DFT results

| Compound | Symmetry | Case | Functional | Remark | Result | experiment |
|---|---|---|---|---|---|---|
| half-Heusler YPdBi | F-43m | interstitial H, in the growth that favours it most | r²SCAN with HSE06 band edges | - | defect formation enthalpy with the Fermi energy at midgap 1.39 eV | - |
| RuRh2Pt2 | Immm | - | DFT-r2SCAN | - | ε1 at 633 nm -33; ε″(633 nm) 31 | - |
| monoclinic NaCuF4 | P21/c | - | DFT-r2SCAN | - | average electron effective mass 12.00 mₑ | - |
| Er2CdS4 spinel | - | - | LAK | - | volume 25 Å³/atom | volume = 24.42 Å³/atom (diffraction) |
| tetragonal Y5Ag2Sb | I4/mcm | V_Sb^× center | r²SCAN+rVV10 | - | change in net spin moment caused by a single vacancy 0.00 Bohr magnetons | - |
| Ba5ZnCd5 | Amm2 | +2% biaxial strain in the (001) plane, other dimensions held | DFT-PBEsol | - | DOS near EF (about ±0.4 eV) 0.891 states/eV per atom; energy relative to the unstrained structure 4.652 meV/atom; average in-plane normal stress (+ tensile, − compressive) 1.060 GPa | - |
| trigonal SrLaCu2Si2 (0001) | P-3m1 | top layer a half layer of Sr, then CuSi | DFT-r2SCAN | - | average surface stress (fxx + fyy)/2 (positive in tension) 0.0 N/m | - |
| BiMnF5 | C2/c | - | r²SCAN+U | - | heat of formation -2.7 eV/atom | - |
| tetragonal Ti2Rh | I4/mmm | biaxial ε∥ = +1%, (100) plane | optB88-vdW | - | volume 16 Å³/atom | - |
| rhombohedral RbIrF6 | R-3m | at the lattice parameters of KIrF6 | DFT-r2SCAN | - | calculated band gap Eg 0.3 eV | - |
| Ra2CaPaO6 | C2/m | - | DFT-HSE06 | - | calculated band gap Eg 0.0 eV | - |
| monoclinic AgV3O8 | P21/m | - | DFT-r2SCAN | - | heat of formation -2.2 eV/atom | - |
| orthorhombic Ba3Tl4Sb4 | Immm | - | r²SCAN+rVV10 | - | density of states at the Fermi level with spin-orbit coupling 0.18 per eV per atom | - |
| tetragonal MgCd6ZnS8 | P-42m | pressure: 4 GPa | evGW0@r²SCAN | - | calculated lowest direct bandgap 2.837 eV | - |
| a-Si40N40O20 (at.%) | - | Ni_i center, avg. over sites | DFT-HSE06 | this method failed its lab check in oxides; a learned potential made the glass | (1+/2+) defect level above the top of the valence band 0.68 eV; (1+/2+) defect level below the bottom of the conduction band 4.00 eV; (0/1+) defect level above the top of the valence band 2.69 eV; (0/1+) defect level below the bottom of the conduction band 1.99 eV | - |
| orthorhombic Ba2BiAlTe2Se3 | Pnma | - | DFT-r2SCAN | - | density ρ 5.51 g/cm³; energy relative to the most stable decomposition products 53 meV/atom; cohesive energy per atom 3.84 eV/atom | - |